Laboratory data

Eu5Pb3 (W5Si3 type, I4/mcm, 32 atoms per cell, powder, X-ray diffraction) | lab-measured | conventional cell volume 1080 Å³
LiCd (cubic, Fd-3m, 16 atoms per cell) | lab-measured | conventional cell volume 301.2 Å³
H8C6BrN (Pnma, 64 atoms per cell, 173 K, diffraction) | lab-measured | conventional cell volume 701.2 Å³
PuTe2O6 (P21/c, 36 atoms per cell, diffraction) | lab-measured | conventional cell volume 537.2 Å³
NiBiAsO5 (P-1, Z = 2, diffraction) | lab-measured | conventional cell volume 207.6 Å³
Y2Ti2O7 (pyrochlore, Fd-3m, 88 atoms per cell, X-ray diffraction) | lab-measured | conventional cell volume 1029 Å³
BaTiO3 (cubic, Pm-3m, 5 atoms per cell, cubic phase, stable above 130 C) | lab-measured | conventional cell volume 64.43 Å³
SrC4O6N8H10 (P-1, 58 atoms per cell, 153 K, diffraction) | lab-measured | conventional cell volume 565.8 Å³
Yb3S4 (Pnma, Z = 4, diffraction) | lab-measured | conventional cell volume 622.1 Å³
Ta4GaTe4Se4 (F-43m, Z = 4, 295 K, diffraction) | lab-measured | conventional cell volume 1275 Å³
CsAu (Pm-3m, Z = 1, diffraction) | lab-measured | conventional cell volume 77.42 Å³
C13H12N2O2 (P-1, 58 atoms per cell, 298 K, diffraction) | lab-measured | conventional cell volume 583.3 Å³
KC4O2N2H3S (P2/c, Z = 4, 296 K, diffraction) | lab-measured | conventional cell volume 627.2 Å³
Yb3Al5O12 (Ia-3d, Z = 8, 293 K, diffraction) | lab-measured | conventional cell volume 1693 Å³
CaFe2P2 (I4/mmm, Z = 2, diffraction) | lab-measured | conventional cell volume 148.4 Å³
TlBr (CsCl type, Pm-3m, 2 atoms per cell) | lab-measured | conventional cell volume 62.48 Å³